First-principles data

Ba₂Fe₃IrAs₄ in P4/nmm, no. 129 | r²SCAN | modulus of elasticity in shear 32 GPa | elastic modulus 82 GPa
SrAg₄Sn₂ in P4₂/mnm, no. 136 | r²SCAN | strontium electric field gradient (Vzz) -1.41 ×10²¹ V/m² | ηQ(Sr) 0.77 | absolute value of eQV_zz/h at the strontium nucleus 10.4 MHz | highest-frequency Sr NQR line 1.65 MHz | silver electric field gradient (Vzz) 2.14 ×10²¹ V/m² | ηQ(Ag) 0.62
SbAs in P2₁3, no. 198, carriers: electrons | a thermal average over PBEsol's bands (fitted to HSE06's, with spin-orbit coupling) | conduction-band conductivity mass m*σ based on HSE06 band energies 0.252 m_e
Pd₄AuZn₅(110) surface in P4/mmm, no. 123, t_film = 8.1 Å | optB88-vdW | vacuum work function 4.86 eV
SrAgAs in P-62m, no. 189 | r²SCAN | imaginary part of the dielectric constant due to interband transitions at 3 eV 15 | imaginary part of the dielectric constant due to interband transitions at 5 eV 6.0
Sc₃As₂Se in P6₃/mmc, no. 194 | r²SCAN | atomic volume 20.7 A^3/atom
Ba₂AuTe₃ in Cmcm, no. 63 | r²SCAN+rVV10 | Ba 5d partial density of states at the Fermi level per eV per Ba atom 0.11 | Au 5d partial density of states at the Fermi level per eV per Au atom 0.30 | Te 5s partial density of states at the Fermi level per eV per Te atom 0.006 | Te 5p partial density of states at the Fermi level per eV per Te atom 0.66
KBe2BO3F2 in R32, -2.25% biaxial strain in the (10-10) plane, other dimensions held | r²SCAN (remark: without LO-TO splitting) | maximum zone-center phonon frequency (no LO-TO splitting) 1351 cm^-1
Bi6ZnP2O14F2 in C2/c | r²SCAN | energy above the ground-state hull 77 meV per atom | crystal binding energy relative to isolated atoms 4.33 eV per atom | crystallographic density Dx 7.36 g/cm^3 | SOC-corrected formation energy -1.684 eV per atom
Ag5IO6 in R-3c | PBE+D3 | calculated electronic band gap 0.09 eV [observed: band gap = 1.4 eV (optical)]
Y₂ScN₃ in Immm, no. 71, V_{N}, crystallographic position 4j, x/a = 0.5, y/b = 0, z/c = 0.16 | r²SCAN with HSE06 band edges (remark: further charges may be stable; By its imaginary polar vibration the perfect crystal would distort at 0 K, and these numbers are for the undistorted form; Its formation energy is below zero at every Fermi level, so either the crystal takes up this defect in bulk, or a competing phase that would limit it isn't listed) | ZPL energy for electron capture by the +3 charge state 0.77 eV | reorganisation energy λ for electron capture by a centre of charge +3 0.45 eV | average phonon energy for electron capture in charge state +3 52 meV | lower limit of the Huang-Rhys parameter for electron capture at q = +3 8.6 | classical activation energy for non-radiative electron capture by a centre of charge +3 0.05 eV
La₈IrPd₂ in C2/m, no. 12 | r²SCAN | net magnetization 0.13 μB/atom
Zr₅Ga₂C₃(10-11) surface in R-3m, no. 166 | r²SCAN | surface energy σ 2.05 J/m^2
CsBe₂InF₈ in C2/m, no. 12 | r²SCAN | shortest Be–F bond length 1.48 angstrom | shortest In–F bond length 2.07 angstrom | shortest Cs–F bond length 3.08 angstrom
Ba₂HfSe₄ in I4/mmm, no. 139 | PET-OMAD-S+D3(BJ) (machine-learned potential) | elastic constant C44 15.65 GPa | Poisson's ratio νH in the Hill approximation 0.301 | longitudinal acoustic velocity (polycrystalline average) 3.817 km s⁻¹ | polycrystalline transverse sound velocity 2.037 km s⁻¹ | ΘD (elastic) 220.1 K
Zn3In2Se6 in R3, at 600 K | r²SCAN+rVV10 | wavenumber below which modes carry 50% of the heat in a polycrystal with 100 nm grains 37 cm^-1 | wavenumber below which modes carry 90% of the heat in a polycrystal with 100 nm grains 69 cm^-1